First-principles data

Mg5Ni3O8 (magnesium nickel oxide) (R-3m), (01-12) facet, Mg2Ni2O4 termination above Mg3NiO4, from the bulk band edges
functional: DFT-HSE06
conduction band minimum below the vacuum level: 0.5 eV

MnAl (P4/mmm)
functional: PBEsol+SOC
net magnetization: 1.1 μB per atom

WS2 (tungsten sulfide), Cl interstitial migration, bulk 2H, +1 charge state
functional: DFT-HSE06
remark: this method missed its lab check
barrier height for (0 0 1) in-plane migration: 0.03 eV

AgAuO2 (silver gold oxide) (P21/c)
functional: DFT-r2SCAN
Pugh's ratio B/G: 3.75
longitudinal sound velocity: 3.33 km/s
sound velocity v_T (shear mode): 1.48 km/s
Debye sound velocity v_D: 1.66 km/s
Debye temperature (Θ_D): 203 K
minimum lattice thermal conductivity: 0.59 W m-1 K-1

NiTiF6 (nickel titanium fluoride) (Fm-3m)
functional: r²SCAN+U
net magnetization: 0.0 μB per atom

Ni2Mn4GeSi (P-4m2)
functional: DFT-r2SCAN
net magnetization: 0.1 μB per atom

Cr-Ru-Rh compound Cr2RuRh (Cm)
functional: DFT-r2SCAN
local magnetic moment on Ru: 0.09 μB

ZnAgAsO4 (I-4)
functional: DFT-r2SCAN
√⟨u_c²⟩ of O at 298 K: 0.166 Å
u_rms of O perpendicular to c at 298 K: 0.129 Å

Tl3InO3 (thallium indium oxide) (P21/m)
functional: DFT-HSE06
theoretical E_g: 1.4 eV

PbPdF4 (I4/mcm)
functional: DFT-r2SCAN
Pugh's ratio B/G: 4.19
longitudinal sound velocity: 3.80 km/s
sound velocity v_T (shear mode): 1.62 km/s
Debye sound velocity v_D: 1.83 km/s
Debye temperature (Θ_D): 217 K
minimum lattice thermal conductivity: 0.63 W m-1 K-1

RhNiAs (F-43m)
functional: HSEsol+SOC
theoretical E_g: 0.0 eV

LiVSiO4 (Cmcm)
functional: r²SCAN+U+rVV10
volumetric mass density: 3.69 g/cm³
energy above the convex hull of competing phases: 6 meV per atom

La2GeTe (R3m)
functional: r²SCAN+rVV10
valence-band separation E_v1 − E_v2: 0.24 eV

KMnCl3 (potassium manganese chloride) (Pnma)
functional: DFT-HSE06
theoretical E_g: 4.9 eV

Ca(OH)2/W0.5Mo0.5S2 vdW heterojunction
functional: r²SCAN+rVV10 with HSE06 band edges
conduction band step from the bottom layer to the top layer: 3.01 eV

Hf2Ge (I4/mcm)
functional: DFT-r2SCAN
bulk resistivity at room temperature: 23 uOhm cm
measured: resistivity = 40 μΩ cm (polycrystal, 293 K, four-probe)

MnCl4 (manganese chloride) (P2/c)
functional: DFT-HSE06
highest Mn on-site moment magnitude within atom-centered spheres: 3.07 μB

Ga7InP5As3 (Cm), neutral In-on-As antisite defect (site 2 of 3), 32 atoms per supercell, pure elements as reference
functional: MS-B86bl
remark: doubtful: it includes the strain energy of another functional's geometry
defect formation energy: 2.4 eV

LaPt3Si (lanthanum platinum silicide) (I4mm)
functional: DFT-r2SCAN
mean Bader effective charge Q_B of La: 1.70 e
mean Bader effective charge Q_B of Pt: -1.05 e
mean Bader effective charge Q_B of Si: 1.46 e

Cl (Pbca), at 6 gigapascals
functional: DFT (LDA)
m_e*: 0.64 m_e

NaTlIn2Br8 (sodium thallium indium bromide) (R32)
functional: r²SCAN+rVV10
hull distance: 62 meV per atom
cohesive energy E_c: 2.79 eV/atom
volumetric mass density: 4.50 g/cm³
ΔH_f (incl. SOC): -1.055 eV/atom

Mg-Ag compound Mg4Ag3 (R-3)
functional: DFT-r2SCAN
single-crystal elastic constant C11: 124 GPa
single-crystal elastic constant C12: 43.3 GPa
single-crystal elastic constant C13: 28.0 GPa
single-crystal elastic constant C33: 135 GPa
single-crystal elastic constant C44: 26.8 GPa
single-crystal elastic constant C14: -10.7 GPa

BaZnMnF6 (barium zinc manganese fluoride) (P312)
functional: r²SCAN+U
volume per atom: 16 Å^3/atom

Fe-Co-Ni compound Fe2CoNi (P4/mmm), biaxially strained by -1.5% in the (110) plane
functional: EAM (force field)
remark: doubtful: it relaxed to a cell whose proportions differ from the given one's by over 8%
strain energy per atom: 5.236 meV per atom
mean in-plane stress (negative in compression): -5.066 GPa

Pm2CN2S2 (C2/m)
functional: DFT-r2SCAN
electric field gradient V_zz at S: -1.18 ×10²¹ V/m²
asymmetry parameter η of the S EFG tensor: 0.66
abs(C_Q) for S: 1.98 MHz
highest NQR transition frequency for S: 1.06 MHz

YTaN2 (yttrium tantalum nitride) (P63/mmc), La dopant on an Y site, 1 in every 8 substituted
functional: DFT-PBEsol
unit-cell edge length a: 3.163 Å
c-axis lattice parameter: 11.08 Å
mean distance between the dopant and its 6 nearest neighbours: 2.441 Å
atomic volume change ΔΩ/Ω_0: 1.439 %

Mn2ZrSiC (Cmcm)
functional: DFT-r2SCAN
remark: metallic, and in good metals electrons carry most of the heat
Pugh's ratio B/G: 1.85
longitudinal sound velocity: 6.69 km/s
sound velocity v_T (shear mode): 3.75 km/s
Debye sound velocity v_D: 4.17 km/s
Debye temperature (Θ_D): 531 K
minimum lattice thermal conductivity: 1.4 W m-1 K-1

InAlO2 (Pna21)
functional: DFT-PBEsol
minimum optical phonon frequency ω_min at the Γ point (imaginary modes negative): 27.87 cm^-1
one-third of the trace of the high-frequency dielectric tensor: 5.934
polarization-averaged long-wavelength refractive index: 2.436

Mg-Ir-Pd compound Mg3IrPd2 (Cmmm)
functional: DFT-r2SCAN
formation energy from the elements: -0.6 eV/atom

MgNi3Si2 (magnesium nickel silicide) (P6/mmm)
functional: DFT-r2SCAN
Ni–Si nearest-neighbor distance: 2.30 Å
Mg–Si nearest-neighbor distance: 2.86 Å

Zn(0001) (P63/mmc) on top of GeS(100) (Pnma)
functional: r²SCAN+rVV10
shortest interfacial contact distance: 2.75 Å
interface dipole (ID): 0.135 eV

Y4O4Te3 (Amm2)
functional: DFT-r2SCAN
valence-band separation E_v1 − E_v2: 0.45 eV